Simulation summary

BaBS3 (P1) | r2SCAN | band gap Eg neglecting spin-orbit coupling (r2SCAN) 2.63 eV
AcNaRb2Br6 (P2_1/c, No. 14) | r2SCAN+rVV10 | electric field gradient Vzz at Rb -1.56 ×10²¹ V/m² | Rb-site field-gradient asymmetry parameter 0.25 | magnitude of the Rb quadrupole coupling constant 5.04 MHz | frequency of the uppermost Rb NQR line 2.55 MHz | electric field gradient Vzz at Na 0.176 ×10²¹ V/m² | Na-site field-gradient asymmetry parameter 0.77
Cu4Pt3Ni2 (C2/m, No. 12) | r2SCAN with spin–orbit coupling | magnetocrystalline anisotropy K 2.39 MJ/m³ | E_MAE 0.85 meV per magnetic atom | magnetic polarization J (spin only) 0.20 T
HfIn2 (Cmmm) | r2SCAN | mean imaginary part of the interband dielectric function from 800 to 2500 nm 35
Ca4LiB3N6 (Im-3m, No. 229), (100) surface plane | r2SCAN | VBM depth below vacuum 2.36 eV
Ag2GaBO4 (I-4) | r2SCAN | cell parameter a 4.894 Å | lattice constant c 7.507 Å
Ca4Si2O7F2 (P21/c), F vacancy, site 4e at 0.43 0.51 0.6, in the growth that favours it most | r2SCAN with HSE06 band edges (remark: further charges may be stable) | defect formation energy at the valence band maximum (q = +1) -3.06 eV | defect formation energy at the valence band maximum (q = 0) 1.57 eV | defect formation energy at the valence band maximum (q = -1) 7.47 eV
MgK2B4N4H20 (I4_1/a, No. 88), hole transport | HSE06 with spin–orbit coupling (remark: The holes are so heavy that they may hop rather than move in bands, which the calculation assumes) | Seebeck coefficient at room temperature and a carrier concentration of 1e+18 cm⁻³ 748 uV/K | Seebeck coefficient at room temperature and a carrier concentration of 1e+19 cm⁻³ 549 uV/K | Seebeck coefficient at room temperature and a carrier concentration of 1e+20 cm⁻³ 350 uV/K | Seebeck coefficient at room temperature and a carrier concentration of 1e+21 cm⁻³ 149 uV/K
Cd5SeTe4 (R3m), -1% biaxial strain in the (0001) plane | r2SCAN0 | theoretical VBM–CBM gap 2.11 eV; vs experimental value: unstrained Cd5SeTe4 (alloy, F-43m): band gap 1.43 eV (photoluminescence)
MoV2S8 (Cmm2, No. 35) | r2SCAN+D3(BJ) | density of electronic states g(E) within roughly 0.4 eV on either side of the Fermi level 0.321 states/eV per atom
F-43m ZnTe(110) on I-42m Cu2HgSiTe4(103), fit 3 | r2SCAN+rVV10 | separation work 0.297 J/m² | shortest nearest-neighbour distance across the interface 2.41 Å | interfacial dipole -0.191 eV
C7H13ClN2O (P-1, No. 2) | r2SCAN+rVV10 | formation energy -0.19 eV per atom
TiBa3S5 (I4/mcm, No. 140), substitutional niobium impurity at the titanium site, growth conditions most conducive to defect formation | r2SCAN+rVV10 with HSE06 band edges (remark: further charges may be stable) | E_form (EF at midgap) 0.28 eV
Zr4PtZn (C2/m) | PBEsol | density of electronic states g(E) within roughly 0.2 eV on either side of the Fermi level 0.700 states/eV per atom
ordered Na0.5Li0.5BeBi (P-3m1, No. 164) | r2SCAN | directionally averaged hole effective mass (harmonic mean) 0.175 m₀
kyanite-type Al2GeO5 | HSE06 | theoretical direct gap Eg^dir 6.12 eV | theoretical band gap in the presence of spin-orbit coupling 6.04 eV
Ir2SrAs2 (I4/mmm, No. 139) | r2SCAN | net magnetic moment μ 0.00 Bohr magnetons per atom
W2RbO4F5 (P2/c, No. 13) | HSE06+D3 | formation energy -2.52 eV per atom
BaGaB4O8(OH)·H2O (C2/c) | r2SCAN | magnitude of the Ga quadrupole coupling constant 8.91 MHz | frequency of the uppermost Ga NQR line 4.63 MHz
TiCuGe (I4/mmm, No. 139) | PBEsol | lowest Γ-point phonon frequency excluding acoustic modes (imaginary reported as negative) 122.6 cm⁻¹ | basal-plane resistivity due to electron-phonon scattering at room temperature 11.92 μΩ cm | c-axis electron-phonon resistivity at room temperature 16.09 μΩ cm | e-ph coupling constant 0.152 | electronic MFP λe (T = 300 K) 13.63 nm
Ho2O6S (C2/c, No. 15), hole transport | r2SCAN with spin–orbit coupling | Seebeck coefficient at room temperature and a carrier concentration of 1e+18 cm⁻³ 783 uV/K | Seebeck coefficient at room temperature and a carrier concentration of 1e+19 cm⁻³ 585 uV/K | Seebeck coefficient at room temperature and a carrier concentration of 1e+20 cm⁻³ 386 uV/K | Seebeck coefficient at room temperature and a carrier concentration of 1e+21 cm⁻³ 190 uV/K
Ga2ScCa (P4/mmm, No. 123) | r2SCAN | mean imaginary part of the interband dielectric function from 800 to 2500 nm 24
Mo2Tl3KO8 (P-3m1, No. 164) | r2SCAN | electric field gradient Vzz at K -3.16 ×10²¹ V/m² | K-site field-gradient asymmetry parameter 0.00 | magnitude of the K quadrupole coupling constant 4.61 MHz | frequency of the uppermost K NQR line 2.31 MHz | electric field gradient Vzz at Mo -1.42 ×10²¹ V/m² | Mo-site field-gradient asymmetry parameter 0.00
WMoSi2C4 (P3m1), +2% uniaxial strain along [0001] | HISS | average volume per atom 11.3 Å³ per atom
Ba3Li4Sb4 (Immm, No. 71) | HSE06 with spin–orbit coupling | Seebeck coefficient along a at zero doping and T = 300 K 87 uV/K | Seebeck coefficient along a at zero doping and T = 600 K 98 uV/K | Seebeck coefficient along a at zero doping and T = 900 K 98 uV/K | Seebeck tensor component Sbb at room temperature without doping -62 uV/K | Seebeck tensor component Sbb at 600 K without doping -63 uV/K | Seebeck tensor component Sbb at 900 K without doping -74 uV/K
PbTlBr2Cl (Cmcm, No. 63) | r2SCAN+rVV10 | electric field gradient Vzz at Tl -0.95 ×10²¹ V/m² | Tl-site field-gradient asymmetry parameter 0.48 | electric field gradient Vzz at Pb 5.70 ×10²¹ V/m² | Pb-site field-gradient asymmetry parameter 0.46 | electric field gradient Vzz at Br -11.4 ×10²¹ V/m² | Br-site field-gradient asymmetry parameter 0.12
P6/mmm YSi2(10-10) on P-4m2 AlGaAs2(001) [zincblende (100)] | r2SCAN+rVV10 with HSE06 band edges (remark: this method failed a lab check: a barrier's change between two metals on one substrate) | n-type SBH 1.44 eV | p-type SBH 0.310 eV
ZrScAg3Te5 (P2_1/m, No. 11) | r2SCAN+rVV10 | crystal density 6.80 g/cm^3 | energy above the convex hull of competing phases 37 meV per atom | cohesive energy Ec 3.90 eV per atom
AuPt6W (P4/mmm, No. 123) | r2SCAN (remark: metallic, and in good metals electrons carry most of the heat) | Pugh's ratio B/G 3.30 | longitudinal speed of sound 4.19 km/s | transverse acoustic velocity 1.94 km/s | average elastic wave velocity vm 2.19 km/s | Debye characteristic temperature 261 K | glass limit of κ_lat 0.72 W/(m·K)
LiPr2C2N4F3 (C2/c, No. 15) | r2SCAN | pressure shift rate of the highest-frequency vibrational mode 6.0 cm-1/GPa | Grüneisen constant of the highest-frequency vibration 0.28 | lowest mode gamma of vibrations at 50 cm-1 or higher -0.05 | bulk modulus 98 GPa
AlNiLa3S7 (P6_3, No. 173) | r2SCAN | shear modulus μ 28.1 GPa | modulus of elasticity 72.7 GPa | ν 0.29 | crystal density 4.43 g/cm^3 | bulk modulus of elasticity 57.3 GPa | elastic anisotropy (universal index) 1.3
MgLaRbCl6 (P-31c, No. 163) | r2SCAN+rVV10 | average volume per atom 31.8 Å³ per atom